Reported measurements

## Sr (γ, cI2, Im-3m, 2 atoms per cell)
Experimental results
volume of the unit cell: 114.1 Å³

## NiS (hexagonal NiAs type (alpha), P63/mmc, Z = 2, 293 K, diffraction)
Experimental results
volume of the unit cell: 54.83 Å³

## GaMo4Se8 (F-43m, Z = 4, diffraction)
Experimental results
volume of the unit cell: 1053 Å³

## KAlP2O7 (P21/c, Z = 4, diffraction)
Experimental results
volume of the unit cell: 542.8 Å³

## Bi12GeO20 (I23, Z = 2, single crystal)
Experimental results
volume of the unit cell: 1043 Å³

## H5C2SN2 (P21/c, Z = 8, 123 K, diffraction)
Experimental results
volume of the unit cell: 868.1 Å³

## TaB (Cmcm, 8 atoms per cell)
Experimental results
volume of the unit cell: 89.42 Å³

## NiCO3 (R-3c, hexagonal axes, Z = 6, diffraction)
Experimental results
volume of the unit cell: 271.4 Å³

## TaN (NaCl type, Fm-3m, Z = 4)
Experimental results
volume of the unit cell: 81.97 Å³

## CsIn3 (I-4m2, Z = 6, diffraction)
Experimental results
volume of the unit cell: 834.4 Å³

## LiPN2 (I-42d, 16 atoms per cell, quoted from Schnick and Luecke)
Experimental results
volume of the unit cell: 149 Å³

## Sr2TiO3F2 (P4/nmm, Z = 2, X-ray and neutron powder diffraction)
Experimental results
volume of the unit cell: 224.4 Å³

## MnS (β, cF8, F-43m, 8 atoms per cell)
Experimental results
volume of the unit cell: 175.6 Å³

## YTl3 (Pm-3m, Z = 1, diffraction)
Experimental results
volume of the unit cell: 102.8 Å³

## GaPd2 (Pnma, Z = 4, 295 K, diffraction)
Experimental results
volume of the unit cell: 173.2 Å³

## VSe (P63/mmc, Z = 2, diffraction)
Experimental results
volume of the unit cell: 66.34 Å³

## CaNiH3 (Pm-3m, 5 atoms per cell, diffraction)
Experimental results
volume of the unit cell: 44.78 Å³

## Rh3Nb (L1_2, Pm-3m, Z = 1)
Experimental results
volume of the unit cell: 57.74 Å³

## FeNiGe (P63/mmc, Z = 2, 300 K, powder X-ray diffraction)
Experimental results
volume of the unit cell: 71.34 Å³

## Zr3Au (Pm-3n, 8 atoms per cell, diffraction)
Experimental results
volume of the unit cell: 165.1 Å³

## Gd (hcp, P63/mmc, 2 atoms per cell, 293 K)
Experimental results
volume of the unit cell: 65.69 Å³

## CuGaTe2 (I-42d, Z = 4)
Experimental results
volume of the unit cell: 427.9 Å³

## OsSi (P213, Z = 4)
Experimental results
volume of the unit cell: 105.8 Å³

## NH4Br (tetragonal, PH4I type, P4/nmm, Z = 2, 202 K)
Experimental results
volume of the unit cell: 132.3 Å³